Simulation summary

fluorite-type mercury difluoride; r2SCAN; mass density: 9.28 g/cm3; energy relative to competing phases: -220 meV atom⁻¹; crystal binding energy relative to isolated atoms: 2.35 eV atom⁻¹ [measured: cohesive energy = 2.25 eV per atom (heats of formation)]
rhombohedral Ba2IIr2 (R-3m, no. 166), wavelength: 1550, thickness: 10; PBE; color coordinate b*: -8; chroma: 10; solar absorptivity of a planar surface: 62 %; T_vis (daylight, 10 nm thick film): 48 %; energy width of the hyperbolic regime: 0.22 eV; reflectivity difference ΔR between polarisations at λ = 1550 nm: 9 points
trigonal Al2CNNb4 (P-3m1, no. 164); PET-MAD-S 1.6 (machine-learned potential); C44: 138.9 GPa; Poisson's ratio (Voigt–Reuss–Hill average): 0.239; speed of sound (longitudinal, polycrystalline): 7.099 km/s; speed of sound (shear waves, polycrystal): 4.159 km/s; θ_D from elastic constants: 565.7 K
wurtzite MgSe (P63mc); PBEsol; average volume per atom: 26 Å³/atom
Mg2Cd (Fm-3m), on the lattice of Mg2Sn; PBEsol; electron-phonon interaction constant lambda: 0.353; average distance an electron travels between collisions at room temperature: 15.65 nm
CdIr2Te4 (Fd-3m); r2SCAN+rVV10; heat of formation: -0.3 eV atom⁻¹
cubic sodium tetraselenoantimonate; r2SCAN; mass density: 3.99 g/cm3; energy relative to competing phases: -5 meV atom⁻¹; crystal binding energy relative to isolated atoms: 2.87 eV atom⁻¹
hexagonal As7Co3Na2Ni9 (P-6, no. 174), double counting: fixed, kelvin: 600; PBEsol+DMFT at 600 K with a fixed double counting; minimum of the magnetic-ion character at the VBM and at the CBM (DMFT, 0 if gapless or if the gap is set by a wide band): 0.0 %
monoclinic AsS3Zn (C2/m, no. 12); r2SCAN; m*_DOS,e: 1.22 m₀; effective electron mass m_n* in the direction of lowest mass: 0.42 m₀; heaviest principal electron mass: 3.34 m₀; CB to CB+1 separation ΔE at the CBM k-point: 0.51 eV; DOS effective mass m_d* for holes: 1.64 m₀; m_h* along the lightest direction: 0.57 m₀
WS2 (P63/mmc), +0.75% uniaxial strain along [1-100]; GLLB-SC; hole effective mass (harmonic mean over directions): 0.630 m₀ [measured: WS2 (single layer, P63/mmc): hole mass = 0.39 m_e (monolayer, film, 300 K, parabolic fit of ARPES bands)]
orthorhombic ordered Ge0.25Si0.75 (Fmm2, no. 42), uniaxially strained by -1% along [100]; Tersoff (force field); E_strain: 1.158 meV atom⁻¹; σ_uniaxial (tensile > 0): -1.688 GPa
monoclinic B2Na3O6Y (P2_1/c, no. 14); r2SCAN; heat of formation: -2.7 eV atom⁻¹